Simulation summary

Crystal  Space group  System  Method  Remark  Result  lab value
Ca2Ir2GaAl3  Cm  -  r2SCAN  -  Fermi-level DOS including spin-orbit effects 0.44 per eV per atom  -
Re₂P  Pnma, #62  -  vdW-DF2  -  polycrystalline shear modulus G 146 GPa; effective isotropic Young modulus Y 362 GPa; Poisson's ratio of a randomly oriented polycrystal 0.237; elastic modulus C11 503 GPa; elastic modulus C12 155 GPa; elastic modulus C13 138 GPa  -
VNICl₃  P-1, #2  temp. 300 K  r2SCAN+U+rVV10  -  lattice thermal conductivity (k_L) 1.2 W m-1 K-1; k_L (no isotope scattering) 1.2 W m-1 K-1; lattice thermal conductivity at a grain size of 100 nm 1.0 W m-1 K-1; thermal diffusivity α (lattice only) 0.87 mm²/s; C_V 1.39 MJ/(m³ K); anharmonic linewidth/frequency (heat-capacity-weighted, %) 2.5  -
K₄U₃O₈(AsO₄)₂  P2₁/c, #14  -  HSE06  -  calculated direct gap E_g^dir 4.00 eV; calculated E_g^SOC 3.58 eV; calculated min. direct gap (incl. SOC) 3.62 eV  -
B4PAsSb2  R3m  +1% uniaxial strain along [11-20], other dimensions held  r2SCAN  -  energy difference ΔE with respect to the unstrained lattice 1.295 meV/atom; σ (uniaxial, tension positive) 2.666 GPa  -
Li2HgCl4  Cmmm  -  r2SCAN+rVV10  -  enthalpy of formation -1.5 eV/atom  -
ZnAlAsSe(11-20) surface  R3m, #160  d_slab = 6.0 Å  r2SCAN  -  E_vac − E_VBM 5.7 eV  -
Ti₆Ga₂P  P-62m, #189  -  HSE06  -  DOS near E_F (about ±0.2 eV) 0.561 states/eV per atom  -
SrZn(SeO₃)₂  P2₁/c, #14  neutral O monovacancy (V_O), lattice site 4e, (x, y, z) = (0.1, 0.52, 0.73), at the O-rich chemical potential  r2SCAN  -  E_f 2.8 eV  -
AgInSiSe₄  I-4, #82  -  r2SCAN+rVV10  -  elastic stiffness constant C11 49.2 GPa; elastic stiffness constant C12 19.0 GPa; elastic stiffness constant C13 31.9 GPa; elastic stiffness constant C33 46.3 GPa; elastic stiffness constant C44 20.5 GPa; elastic stiffness constant C66 13.5 GPa  -
Pnma ThSe2(101) on Pn-3m Cu2O(110)  -  -  r2SCAN+rVV10  -  work of separation W_sep 1.01 J/m^2; shortest distance across the interface 2.13 Å; interface dipole potential 0.225 eV  -
SrCa5Pt3Li3  Cm  at 0.5 GPa  r2SCAN  -  unit cell dimension a 7.376 Å; cell parameter along the b axis 12.79 Å; lattice parameter c 7.508 Å; density ρ 4.441 g/cc; average nearest-neighbor distance 2.755 Å; shortest Li nearest-neighbour distance 2.438 Å  -
VPd₉In₂  P4/mmm, #123  -  r2SCAN  -  avg. Bader vol. (V) 10.1 Å³; avg. Bader vol. (Pd) 16.3 Å³; avg. Bader vol. (In) 14.6 Å³  -
La₃AsPSe  C2/c, #15  -  PBEsol  -  atomic volume 27 Å³/atom  -
Pd(111) in contact with GaPO₄(01−12)  -  -  r2SCAN+rVV10 with HSE06 band edges  -  Φ_Bn 2.84 eV  -
KNaS  Pnma, #62  S monovacancy (V_S)  r2SCAN with HSE06 band edges  further charges may be stable  FWHM at room temperature of the luminescence from electron capture by a centre of charge +2 0.46 eV  -
Ba2GeO4  P21/c  Ge vacancy, in the growth that favours it most  r2SCAN with HSE06 band edges  further charges may be stable  ΔE_f(q = +3) with the Fermi energy at the VBM -1.86 eV; ΔE_f(q = +2) with the Fermi energy at the VBM -1.04 eV; ΔE_f(q = +1) with the Fermi energy at the VBM 0.64 eV; ΔE_f(q = 0) with the Fermi energy at the VBM 2.92 eV; ΔE_f(q = -1) with the Fermi energy at the VBM 5.74 eV; ΔE_f(q = -2) with the Fermi energy at the VBM 8.45 eV  -
Ti₃NiGa₂C  Fd-3m, #227  -  r2SCAN  -  modulus of the nickel nuclear quadrupole coupling e²Qq/h 6.35 MHz; max. NQR freq. (Ni) 3.17 MHz; electric field gradient V_zz at Ga 2.61 ×10²¹ V/m²; asymmetry parameter of the electric field gradient at Ga 0.00; modulus of the gallium nuclear quadrupole coupling e²Qq/h 10.8 MHz; max. NQR freq. (Ga) 5.39 MHz  -
SnV₄O₁₂  C2, #5  -  r2SCAN  -  avg. Bader vol. (Sn) 9.8 Å³; avg. Bader vol. (V) 7.5 Å³; avg. Bader vol. (O) 17.1 Å³  -
YCo₄  I4/mmm, #139  -  r2SCAN  -  nearest-neighbour spacing d(Co–Co) 2.31 Å; nearest-neighbour Y–Co distance 3.03 Å  -
SrPa₂N₄  Cmcm, #63  -  r2SCAN  -  mean Bader charge on strontium atoms 1.51 e; mean Bader charge on protactinium atoms 2.53 e; mean Bader charge on nitrogen atoms -1.64 e  -
TeO2  C2/c  at 300 K  r2SCAN+rVV10  -  lattice thermal conductivity (κ_l) along [100] 4.9 W m-1 K-1; phonon thermal conductivity along b 2.5 W m-1 K-1; κ_ph ∥ c 11 W m-1 K-1  TeO2 (paratellurite, P41212): thermal conductivity = 3 W/(m K) (in the basal plane), thermal conductivity = 3 W/(m K) (single crystal)
BaSrMnS₃  Pnma, #62  -  r2SCAN+rVV10  -  r.m.s. amplitude of vibration of barium parallel to the a axis at 298 K 0.096 Å; root-mean-square displacement of barium atoms along b at 298 K 0.097 Å; Ba c-axis RMS displacement at 298 K 0.096 Å; r.m.s. amplitude of vibration of strontium parallel to the a axis at 298 K 0.098 Å; root-mean-square displacement of strontium atoms along b at 298 K 0.091 Å; Sr c-axis RMS displacement at 298 K 0.103 Å  -
2H-WS2  P63/mmc  -3% uniaxial strain along [1-100]  B3LYP  -  calculated energy band gap 2.1 eV  WS2 (layered van der Waals crystal, P63/mmc): band gap = 1.4 eV (300 K, ionic liquid-gated ambipolar transistor transfer curves)